Computed values

* Hf2C (R-3m): PET-OMat-S (machine-learned potential) lowest zone-centre optic mode frequency (negative when imaginary) 126.2 cm-1
* BeGdB (P6̄m2): r2SCAN calculated bandgap energy 0.0 eV
* CaBa₃OCl₆ (P6₃mc): r2SCAN+rVV10 piezoelectric d coefficient for hydrostatic loading 3.4 pC/N, minimum principal piezoelectric strain coefficient for a field along the polar axis -3.8 pC/N, largest shear component of the piezoelectric tensor d_ij 12.4 pC/N, maximum thickness-shear electromechanical coupling coefficient k² 2.6 %
* LiPt2O4 (C2/c): r2SCAN magnetization M 0.1 μB/atom
* ZrTiBa₂O₆ (P4/mmm), +2% uniaxial strain along [100], other dimensions held: PBEsol calculated bandgap energy 2.2 eV [experiment: unstrained ZrTiBa2O6 (alloy, Pm-3m): band gap = 3.3 eV (diffuse reflectance)]
* HfZrGeSnO₈ (I4̄): mBJ (remark: doubtful) hole eff. mass (directional harmonic avg.) 3.528 mₑ
* α-GaGeTe: DD-RSH-CAM with spin-orbit coupling calculated DD-RSH-CAM minimum direct gap minus fundamental gap 0.00 eV
* HgCl (I4/mmm): rev-vdW-DF2 volume 28 Å³/atom [experiment: volume = 27.35 Å³/atom (diffraction)]
* Re₃CaB₄ (P6₃/m): r2SCAN B p-projected N(E_F) 0.066 per eV per atom of any kind
* Ir₂KSi₂ (I4/mmm): r2SCAN density 8.60 g/cm³, cohesive energy 5.44 eV/atom, N(E_F) 0.40 per eV per atom
* MnBi₂Te₄ (R3̄m): r2SCAN+rVV10 magnetization M 0.0 μB/atom
* NbAlCP (P3m1): PBEsol lowest zone-centre optic mode frequency (negative when imaginary) 156.7 cm-1, phonon-limited basal-plane resistivity at 300 K 32.26 μΩ·cm, phonon-limited resistivity along the c axis at 300 K 16.56 μΩ·cm, electron-phonon coupling constant λ 0.391, electronic mean free path ℓ at 300 K 6.835 nm
* SnBa₂CsS₄Cl (P2₁/c): r2SCAN ε_∞ 4.16
* PtY₂Se₂ (R3̄m): r2SCAN ε_∞ 9.74
* ordered Ta₀.₅Nb₀.₅C (R3̄m): PBEsol formation enthalpy -0.7 eV/atom
* Ni₂KP₂ (I4/mmm): PBE density 3.82 g/cm³, cohesive energy 3.98 eV/atom, N(E_F) 0.51 per eV per atom
* Pd₂RhMg₂Na (P4/mmm): PBEsol magnetization M 0.0 μB/atom
* AgW₂ (P3̄m1): PBEsol lowest zone-centre optic mode frequency (negative when imaginary) 68.21 cm-1
* wurtzite ZnS: HSE06 calculated smallest valence-to-conduction band gap at the same k-point 3.550 eV [experiment: band gap = 3.87 eV]
* Cu₂BaSe₂ (I4/mmm), -1.5% biaxial strain in the (001) plane, other dimensions held: r2SCAN+SOC calculated bandgap energy 0.6 eV [experiment: unstrained Cu2BaSe2 (Pnma): band gap = 1.63 eV (diffuse reflectance)]
* TlAlSBr2 (Immm): r2SCAN+rVV10 calculated bandgap energy 2.4 eV
* double perovskite WZnBa₂O₆: HSE06 static k value 36 [experiment: static permittivity = 29.1 (ceramic, at 6.8 GHz, sintered at 1330 C)]
* Sn₂ZnMgO₆ (R3), Al_Sn (site 2 of 2), 1 in 8: PBE (remark: doubtful) substitution energy E_sub -1.4 eV
* La₂Ba₂S₅ (C2/m): PBE formation enthalpy -2.2 eV/atom
* In₂ScYN₄ (R3̄m): LDA formation enthalpy -1.1 eV/atom
* Mn₂Li₆O₅ (C2): r2SCAN energy relative to competing phases 29 meV atom⁻¹
* GaBr₂O₆Cl (P1): HSE06, on the structure from r2SCAN optical dielectric constant ε_∞ calculated with HSE06 2.75
* ZnK₂S₂ (Ibam): G0W0 with the Bethe-Salpeter equation (from r2SCAN) calculated optical band gap (G0W0-BSE) 4.32 eV, lowest direct exciton energy (G0W0+BSE) 4.32 eV, calculated exciton binding energy E_b accounted for in the optical band gap 0.33 eV [experiment: band gap = 3.9 eV (powder, diffuse reflectance)]
* Ti3RhH4 (P4/mmm): linear response in PBEsol electron-phonon mass enhancement parameter λ 0.42
* NbTa₂TiN₄ (I4̄m2): r2SCAN DOS near E_F (about ±0.2 eV) 0.442 states/eV per atom
* cubic PtRb₂I₆: PBE volume 43 Å³/atom [experiment: volume = 39.20 Å³/atom (diffraction)]
* HfSnCu₂O₄ (Cm): LDA DOS near E_F (about ±0.2 eV) 0.208 states/eV per atom